Crystal  Space group  System  Functional  Remark  Result  experiment
Mn2Mo3O8  P63mc  -  r2SCAN+U  -  modulus of rigidity (G) 63.6 GPa; E 170 GPa; Poisson ratio 0.34; density ρ 5.82 g/cm3; bulk modulus 170 GPa; universal anisotropic index 0.90  density = 5.75 g/cm³ (pycnometry)
V2C on InGaP2(001)  -  -  r²SCAN  -  interfacial energy σ 1.05 J m-2  -
TeO₃(0001) [R3̄c] on top of Al₂O₃(0001) [R3̄c], lattice match 2  -  -  r2SCAN+rVV10 with HSE06 band edges  -  VBM of TeO₃ relative to Al₂O₃ -0.205 eV; CBM of TeO₃ relative to Al₂O₃ -5.25 eV  -
zinc gallate spinel  -  -  r2SCAN's bands fitted to HSE06's (with spin-orbit coupling)  -  HSE06 band gap of the underlying bands, including spin–orbit coupling 4.40 eV  -
Ta₁₄NbIr  Cmmm  -  r²SCAN  -  Ta 5d projected DOS at the Fermi level (states/eV per Ta atom) 0.86; Nb 4d projected DOS at the Fermi level (states/eV per Nb atom) 0.93; Ir 5d projected DOS at the Fermi level (states/eV per Ir atom) 0.28  -
TaVIr2  P4/mmm  4 + 4 superlattice  PBEsol  -  N(E) within ~0.4 eV of EF 0.942 states/eV per atom  -
Pt₂GaSn  P6̄m2  -  r²SCAN  -  atomic volume 18.7 Å^3/atom  -
BiFeO₄  I4₁md  transition: Néel  r2SCAN+U fit to orders, Monte Carlo  -  Néel temperature TN from a fit to the energies of magnetic orderings 180 K  -
YTaCo₄B₄  P4/mmm  neutral Ta vacancy, 40-atom cell, chemical potentials of the pure elements  HSE06  doubtful: it includes the strain energy of another functional's geometry  formation energy E_f 4.62 eV  -
Nb2PtBe2  P4/mbm  -  r²SCAN  -  E_f -0.53 eV per atom  -
Ni2CrV3(PO4)6  P1  -  r2SCAN+U  -  atomic volume 11.7 Å^3/atom  -
Mn15CrO32  C2/m  -  r2SCAN+U  -  minimum manganese–oxygen bond distance d_min 1.90 Å; minimum chromium–oxygen bond distance d_min 1.92 Å  -
Dy₂ScNbO₇  Imma  -  r²SCAN  4f levels left out  computed band gap 2.90 eV  -
Hf2Ni5Ir  Pbam  193Ir Mössbauer spectrum  r²SCAN  -  isomer shift at Ir nuclei with respect to a metallic Ir absorber 1.09 mm/s  -
RbC₂N₇O₆  P1̄  -  r²SCAN  -  frequency ω of the strongest infrared-active mode 1643 1/cm; integrated IR intensity (strongest peak) 665 km/mol; IR intensity summed over all modes 2915 km/mol; highest polar LO phonon frequency 1667 1/cm  -
Sr2Mg(BO3)2  C2/m  -  HSE06  -  computed smallest direct gap 6.59 eV  optical gap = 7.21 eV (single crystal, UV cut-off edge in transmission)
SrHg2O2Cl2  P21/c  Li on Hg's site, site 4e at 0.4 0.67 0.37  r2SCAN with HSE06 band edges  -  emission linewidth at 300 K for electron capture by the 0 charge state 0.59 eV  -
LaBi₃Se₆  P2₁/m  -  HSE06  -  computed band gap 1.57 eV  -
Zr₂TiZn₃  P4/mmm  (100) slab, outermost layer Zr₂Ti, subsurface 3 Zn  r²SCAN  -  vacuum work function 3.91 eV  -
NiNb₂S₄TeSe  P1̄  -  PBEsol  doubtful: it includes the strain energy of another functional's geometry  E_f -0.81 eV per atom  -
Ba₃Ti₂O₇  I4/mmm  (001) slab  r²SCAN  -  surface ionization potential 3.35 eV  -
orthorhombic antiperovskite Ba₃SiO  -  -  r2SCAN+rVV10  -  Ba RMS displacement per axis at 0 K 0.044 Å; Si RMS displacement per axis at 0 K 0.064 Å; O RMS displacement per axis at 0 K 0.068 Å  -
Na₂Li₈U₁₁W₂O₄₄  P1̄  -  r²SCAN  -  minimum tungsten–oxygen bond distance d_min 1.74 Å; minimum uranium–oxygen bond distance d_min 1.82 Å; minimum lithium–oxygen bond distance d_min 1.99 Å; minimum sodium–oxygen bond distance d_min 2.47 Å  -
mercury chromite  Fd3̄m  (100) slab  r²SCAN  -  γ_surf 1.16 J m-2  -